formula, symmetry, system, method, remark, result, expt.
K₂CrOF₅, "Cmcm, #63", -, r2SCAN+U, -, average QTAIM atomic volume of K 18.7 Å3; average QTAIM atomic volume of Cr 6.0 Å3; average QTAIM atomic volume of O 16.0 Å3; average QTAIM atomic volume of F 14.9 Å3, -
Rh₂CuAl, "Fm3̄m, #225", -, rMS-RPBEl, -, average DOS within approximately ±0.2 eV of the Fermi level 0.928 states/eV per atom; avg. Fermi velocity v_F 3.727 10⁵ m/s, -
LiNbO3-type lithium osmate, -, -, r2SCAN, -, energy separation to the next valence band of the same spin 0.19 eV, -
EuAuIn, "Pnma, #62", -, r2SCAN, -, "ħω_p (intraband, unscreened) 2.34 eV; lowest of the three principal unscreened plasma energies 2.18 eV; lowest bulk plasmon energy 12.06 eV; −Re(ε)/Im(ε) at a wavelength of 633 nm 0.27; fraction of incident sunlight absorbed by an opaque specimen 40 %; daylight transmission at 10 nm thickness 29 %", -
Hf2Mo2TiO10, R3m, -, r2SCAN, -, harmonic mean of the directional hole effective masses 1.692 m₀, -
Sn2Ge3Si3, Amm2, "neutral Sn vacancy, 32-atom cell, from the pure elements", TM, doubtful: it includes the strain energy of another functional's geometry, formation energy E_f 2.02 eV, -
LaFe, "R3̄m, #166", -, r2SCAN+rVV10, -, La 5d projected DOS at the Fermi level (states/eV per La atom) 0.69; La 4f projected DOS at the Fermi level (states/eV per La atom) 0.084; Fe 3d projected DOS at the Fermi level (states/eV per Fe atom) 0.74, -
LiCoGa₅, "P4/mmm, #123", -, r2SCAN, -, "ħω_p (intraband, unscreened) 5.66 eV; lowest of the three principal unscreened plasma energies 5.60 eV; lowest bulk plasmon energy 14.56 eV; −Re(ε)/Im(ε) at a wavelength of 633 nm 0.19; fraction of incident sunlight absorbed by an opaque specimen 35 %; daylight transmission at 10 nm thickness 16 %", -
Li₂Ag₄InGa, "P4/mmm, #123", -, r2SCAN, -, optical absorption per unit volume of a small spherical particle in water between 400 and 700 nm 33 μm²/μm³; optical absorption per unit volume of a small spherical particle in water between 700 and 1350 nm 1.1 μm²/μm³, -
PtZnSn, "F4̄3m, #216", -, r2SCAN, -, "Pt 5d orbital occupancy per atom 9.2; platinum 5d band centre (filled states only, Fermi level at zero) -3.76 eV; Zn 3d orbital occupancy per atom 10; zinc 3d band centre (filled states only, Fermi level at zero) -7.36 eV; Sn 5s orbital occupancy per atom 1.6; tin 5s band centre (filled states only, Fermi level at zero) -7.73 eV", -
CuAl2-type Ta2Ni, I4/mcm, -, r2SCAN, -, bulk resistivity at room temperature 39.7 uOhm cm, -
fcc Ar, Fm-3m, at 2 GPa, DD-r2SCANH, -, calculated direct band gap 14.14 eV, "Ar (solid, Fm-3m) at ambient pressure: band gap = 14.16 eV (4.2 K, exciton absorption series limit)"
M'-holmium tantalate, -, -, r2SCAN, without LO-TO splitting, highest Γ-point phonon frequency 818 cm⁻¹, -
Ca₂Pd₂TeSeO₁₂, "C2, #5", -, SevenNet-l3i5 (machine-learned potential), -, formation energy from the elements -1.23 eV per atom, -
Si2ON2, Cmc21, Cl on O's site, HSE06, further charges may be stable, trap level E_t − E_v (+/-) 4.04 eV; trap depth E_c − E_t (+/-) 2.55 eV, -
octafluoronaphthalene (C₁₀F₈), -, +2.4% uniaxial strain along [010], HSE06+D3(BJ), -, V/N 12.8 A^3/atom, "unstrained C10F8 (P21/c): volume = 11.76 Å³/atom (100 K, diffraction)"